Simulation summary

crystal  space group  case  functional  remark  result  experiment
LaCoO3  Pnma, No. 62  -  r2SCAN  -  mean atomic volume 11.0 Å^3/atom  LaCoO3 (Pm-3m): volume = 11.15 Å³/atom (diffraction)
ScTaCl8  P2  -  PBEsol  doubtful: it includes the strain energy of another functional's geometry  formation enthalpy -1.81 eV/atom  -
GaAl2P2As  Imm2, No. 44  (010)-oriented surface, t_film = 17.8 Å  HSE06@PBE  -  theoretical VBM–CBM gap 1.72 eV  -
3R-CuRhO2  -  -  PBEsol  -  Voigt–Reuss–Hill shear modulus 46.19 GPa; Hill-averaged Young's modulus 128.1 GPa; second-order elastic constant C11 235.2 GPa; second-order elastic constant C12 114.4 GPa; second-order elastic constant C13 171.6 GPa  -
BeWO4  F-43m, No. 216  -  r2SCAN  -  density 3.58 g/cm³; E_compound − E_competing phases 45 meV per atom; cohesive energy 6.34 eV/atom  -
spinel Ni2CoO4  Fd-3m, No. 227  -  r2SCAN  -  magnetic moment per atom 0.14 Bohr magnetons per atom  -
InAlN2  P3m1, No. 156  neutral N vacancy defect (next to 3 Al and 1 In), biaxially strained by +1.5% in the (0001) plane (ordered-cell indices), supercell of 36 atoms, chemical potentials of the pure elements  PBE  -  E_form 3.26 eV  -
AlB2As3  I-4m2, No. 119  -  GW (G0W0@PBE)  -  theoretical VBM–CBM gap 1.23 eV  -
Sn2S3Se  Cm, No. 8  nanosheet, 2-layer-thick film  PBEsol+D3(BJ)  doubtful  valence band maximum below the vacuum level 6.15 eV  -
fluorite-type CoSi2  Fm-3m, No. 225  +0.75% axial strain in the [001] direction  GFN1-xTB (tight binding)  -  strain energy per atom 0.239 meV per atom; σ_uniaxial (tensile > 0) 0.693 GPa  -
Rb2NiCl6  Fm-3m, No. 225  -  r2SCAN+rVV10  -  magnetic moment per atom 0.00 Bohr magnetons per atom  -
Na3LuSnO5  C2/m  -  r2SCAN  -  formation enthalpy -2.35 eV/atom  -
GaBNP  P3m1, No. 156  (0001) plane strained biaxially by +2.4%  PBEsol  -  effective mass of electrons 0.23 mₑ  -
Ni3In2S2 shandite  -  -  PBE  -  formation enthalpy -0.42 eV/atom  -
Ba2HfS4  I4/mmm, No. 139  neutral S vacancy defect, in the sulfur-rich limit  r2SCAN+rVV10  -  E_form 2.53 eV  -
B2 HfRu  -  -  PBEsol  doubtful  average Fermi velocity 6.587 10⁵ m/s  -